Within r2SCAN, LiCu2BiS4 in I-42m (-1.5% biaxial strain in the (001) plane) is found to have a volume of 20.7 Å³/atom.
Within PBE0, Mn1 O32 Si7 Zr8 in C2, #5 is found to have a volume of 9.8 Å³/atom.
When C1 I1 Y1 (C2/m) is measured, the volume is 24.03 Å³/atom (diffraction). C1 I1 Y1 in P2$_{1}$/c, #14 was studied in r2SCAN+D4, where its volume equals 25.3 Å³/atom.
CdSnO3 in P21/m was studied in LDA, where its volume equals 14.6 Å³/atom.
MgHgS2 in Cm was studied in HSE06, where its volume equals 24.2 Å³/atom.
Within LDA, H1 K1 S1 in P2$_{1}$/m, #11 (biaxial ε$_{∥}$ = +2.4%, (001) plane) (remark: doubtful: it relaxed to a cell whose proportions differ from the given one's by over 8%) is found to have a volume of 21.4 Å³/atom.
MgSc$_{2}$WTe$_{6}$ (magnesium scandium tungsten telluride) in P$\bar{1}$, #2 was studied in r2SCAN+rVV10, where its volume equals 28.9 Å³/atom.
In experiments on LaSb (Fm-3m), the volume is 34.35 Å³/atom (diffraction). B2 LaSb was studied in PBEsol, where its volume equals 29.7 Å³/atom.
Within r2SCAN+SOC, the Ta-Nb-W compound TaNb$_{2}$W$_{3}$ in Amm2, #38 is found to have a volume of 16.8 Å³/atom.
Within PBEsol, Lu5 P1 Se4 in I4/mmm, #139 is found to have a volume of 21.2 Å³/atom.
Fr$_{2}$KAmCl$_{6}$ (francium potassium americium chloride) in Fm$\bar{3}$m, #225 was studied in r2SCAN+rVV10, where its volume equals 35.5 Å³/atom.
As measured, CdSe (P63mc) has a volume of 28.05 Å³/atom (diffraction). CdSe in P42/mnm was studied in PBEsol+D3, where its volume equals 28.6 Å³/atom.